First-principles data

Formula & Space group & Case & measured & Theory & Remark & Calculated energy band gap [eV] \\
\hline
Ga$_4$NAs$_3$ & Cm & at 2.5 GPa & - & DFT (LDA) & - & 0.0 \\
Ta$_3$Ni$_4$ & I4/mmm & -1% uniaxial strain along [100] & - & PBEsol+DMFT & - & 0.0 \\
Li$_2$CuAs & P6$_3$/mmc & - & - & DFT-HSE06 & - & 0.0 \\
rutile WO2 & P42/mnm & +1% biaxial strain in the (100) plane, other dimensions held & - & HSEsol+SOC & - & 0.0 \\
monoclinic RbYNiS3 & P2_1/m, no. 11 & - & - & DFT-HSE06 & - & 1.8 \\
Sc3CoPt2 & P4/mmm & - & - & DFT-HSE06 & - & 0.0 \\
Ag5Se & P-62m & - & - & DFT-r2SCAN & - & 0.0 \\
MnGeO$_4$ & I4$_1$md & - & - & DFT-HSE06 & - & 2.5 \\
C6H14F2MoN2O4 & C2/c & - & - & DFT-HSE06 & - & 4.4 \\
C18H18S4 & P21/c & - & - & r²SCAN+rVV10 & - & 2.1 \\
NpI$_2$Br & C2/m & - & - & DFT-HSE06 & - & 2.4 \\
Na$_3$Mo(PO$_4$)$_2$ & P-3m1 & - & - & r²SCAN+U & - & 3.9 \\
TaRuPd2 & P4/mmm & - & - & DFT-r2SCAN & - & 0.0 \\
Sb2SSe2 & C2/m & - & Sb2SSe2 (alloy, Pnma): band gap 1.25 eV (nanostructure, optical absorption) & MS1 & doubtful: the gap is so narrow that the bands may be crossed or inverted & 0.1 \\
Ni$_9$Si$_4$B$_2$ & I-42m & - & - & DFT-r2SCAN & - & 0.0 \\
Cd$_2$AuGaTe$_4$ & I-42m & - & - & DFT-HSE06 & - & 0.9 \\
RhCo & P-3m1 & - & - & SOGGA & - & 0.0 \\
Cs$_2$Sr$_2$PBi & P4mm & -1.5% biaxial strain in the (100) plane & - & HSE12 & - & 1.8 \\
BSi$_2$P & I-42d & +2.4% uniaxial strain along [100], other dimensions held & - & DFT-HSE06 & - & 1.0 \\
Sr$_2$YbS$_3$ & P-3m1 & - & - & DFT-HSE06 & - & 1.2 \\
SrPdAs$_2$O$_6$ & R3m & - & - & DFT-PBEsol & - & 0.9 \\
Sn$_3$SiGe$_4$ & P-43m & - & - & DFT-PBEsol & - & 0.0 \\
FeCr2SnO6 & R3 & - & - & DFT-PBEsol & - & 0.0 \\
Nb$_6$MoFe & I4/mmm & - & - & DFT-r2SCAN & - & 0.0 \\
K$_3$NaNp$_2$S$_6$ & C2/m & - & - & DFT-HSE06 & - & 2.6 \\
TlCdVF$_6$ & Imma & - & - & DFT-HSE06 & - & 3.6 \\
C$_{15}$H$_{12}$Cl$_2$N$_2$ & P-1 & - & - & DFT-HSE06 & - & 4.0 \\
Cu$_2$Cd$_{0.25}$Zn$_{0.75}$GeSe$_4$ & I-42m & random-alloy phase & - & DFT-HSE06 & - & 0.8 \\
Rb$_3$ScNp$_2$S$_6$ & C2/m & - & - & r²SCAN+rVV10 & - & 0.5 \\
Y$_2$NbFeSi$_2$ & P-4m2 & - & - & DFT-r2SCAN & - & 0.0 \\
Rb$_2$TiAt$_6$ & Fm-3m & - & - & DFT-HSE06 & - & 1.4 \\
TlCr(SeO$_4$)$_2$ & P-3 & - & - & DFT-HSE06 & - & 4.6 \\